DFT results

Measurements on Ta (Im-3m) find a resistivity of 12.3 μΩ cm (bcc). We ran PBEsol on bcc tantalum (remark: doubtful) and found that its phonon-limited resistivity at 300 K is 12.4 μΩ cm. When TiGePo [P4/nmm] is calculated with PBEsol, the phonon-limited resistivity at 300 K is 22.0 μΩ cm. We ran PBEsol on LaRh2Si2 [I4/mmm, no. 139] and found that its phonon-limited resistivity at 300 K is 27.8 μΩ cm. In experiments on MgB2 (P6/mmm) at ambient pressure, the resistivity is 9.6 μΩ cm (polycrystal, 300 K). When AlB2-type MgB2 [P6/mmm] (at 20 GPa) is calculated with r2SCAN, the phonon-limited resistivity at 300 K is 4.1 μΩ cm. When YbPb2 [Cmmm] is calculated with r2SCAN, the phonon-limited resistivity at 300 K is 24.0 μΩ cm. When LaAu5 [F-43m, no. 216] is calculated with r2SCAN, the phonon-limited resistivity at 300 K is 71.5 μΩ cm. When HfZrAlN3 [I4mm] is calculated with PBEsol, the phonon-limited resistivity at 300 K is 17.8 μΩ cm. When D019 ZrNi3 is calculated with r2SCAN, the phonon-limited resistivity at 300 K is 21.7 μΩ cm. Measurements on Pt2Si (I4/mmm) find a resistivity of 35.2 μΩ cm (film, 295 K, four-point probe). We ran PBEsol on tetragonal diplatinum silicide (under +1.12% shear between [100] and [001]) (remark: doubtful: the differences between the cells may be largely numerical noise or rounding) and found that its phonon-limited resistivity at 300 K is 4.2 μΩ cm. We ran r2SCAN on NaCa3N [P63/mmc] and found that its phonon-limited resistivity at 300 K is 13.1 μΩ cm. As measured, unstrained K (bcc, Im-3m) has a resistivity of 7 μΩ cm. We ran r2SCAN on potassium (K) [Im-3m, no. 229] ((110) in-plane biaxial strain of -2.4%) and found that its phonon-limited resistivity at 300 K is 3.0 μΩ cm. Measurements on LuAuGe (P63mc) find a resistivity of 90 μΩ cm (polycrystal, 300 K). When LuAuGe [P63mc] is calculated with PBEsol (remark: doubtful), the phonon-limited resistivity at 300 K is 69.3 μΩ cm. Experiment gives unstrained IrO2 (rutile, P42/mnm) a resistivity of 49 μΩ cm (300 K). We ran r2SCAN on rutile-type iridium oxide ((001) in-plane biaxial strain of +2.4%) and found that its phonon-limited resistivity at 300 K is 10.3 μΩ cm. When La2CF [P-3m1, no. 164] is calculated with r2SCAN, the phonon-limited resistivity at 300 K is 170.3 μΩ cm. We ran r2SCAN on InTe [Fm-3m] and found that its phonon-limited resistivity at 300 K is 24.9 μΩ cm. We ran PBEsol on LaPdP [P63/mmc, no. 194] and found that its phonon-limited resistivity at 300 K is 54.7 μΩ cm.